DD-r²SCANH+SOC predicts that Rb2InBr5 (#123) has a computed band gap of 4.66 eV.

r²SCAN+rVV10 predicts that InAsSe (#62) has a computed band gap of 0.91 eV.

HSE06 predicts that caesium zirconium chloride (#164) (uniaxial strain ∥ [1-100]: +0.5%) has a computed band gap of 5.04 eV. In experiments on Cs2ZrCl6 (Fm-3m), the optical gap is 4.77 eV (nanostructure, UV-visible absorption onset).

GW (G0W0@r²SCAN) predicts that MgZnSnF6 (#149) has a computed band gap of 6.79 eV.

r2SCAN predicts that Mn3Ga2Cr12Se24 (#119) has a computed band gap of 0.53 eV.

HSE06 predicts that ordered Mg0.4Zn0.6S0.8Se0.2 (#44) has a computed band gap of 3.39 eV.

r²SCAN+rVV10 gives BaMg2ZnSe4 (#63) a computed band gap of 2.24 eV.

r2SCAN predicts that MgV2Pd8 (#12) has a computed band gap of 0.00 eV.

r²SCAN+rVV10 gives C2H6N4O4PRb (#43) a computed band gap of 5.93 eV.

r2SCAN predicts that GdOH (#129) has a computed band gap of 1.64 eV.

HSE06 predicts that Al4SbSiTe3 (#156) has a computed band gap of 0.81 eV.

mBJ predicts that pyrite-type silicon diphosphide (#205) (based on the r2SCAN crystal structure) has a computed band gap of 0.00 eV. Experiment gives SiP2 (phase not stated) a band gap of 2.0 eV.

r²SCAN+rVV10 predicts that In2SiTe6 (C2/c) has a computed band gap of 0.87 eV.

HSE06 predicts that cobaltous sulfate (#62) has a computed band gap of 5.02 eV.

HSE06 gives MnSc6O12 (R-3) a computed band gap of 1.28 eV.

revTPSS gives Ga2B2AsPSb2 (#5) a computed band gap of 0.22 eV.

HSE06 gives Cs2CoPd2S4 (#69) a computed band gap of 2.15 eV.

HSE06 gives Fr3Bi (P63/mmc) a computed band gap of 0.00 eV.

HSE06 predicts that YGeTe3 (C2/m) has a computed band gap of 1.38 eV.

HSE06 gives ordered W0.125Mo0.875 (#139) a computed band gap of 0.00 eV.

SG4 predicts that ordered Cd0.5Zn0.5Se (#26) has a computed band gap of 0.83 eV. When Cd0.5Zn0.5Se (alloy, F-43m) is measured, the band gap is 2.1 eV (experimental value quoted from Adachi's 2009 compilation).

HSE06 predicts that AgBi2NbTe2O10 (#2) has a computed band gap of 3.42 eV.

HSE06 gives PbZn2Se2Te (#156) a computed band gap of 1.02 eV.

HSE06 gives Ge9Te (#36) a computed band gap of 0.73 eV.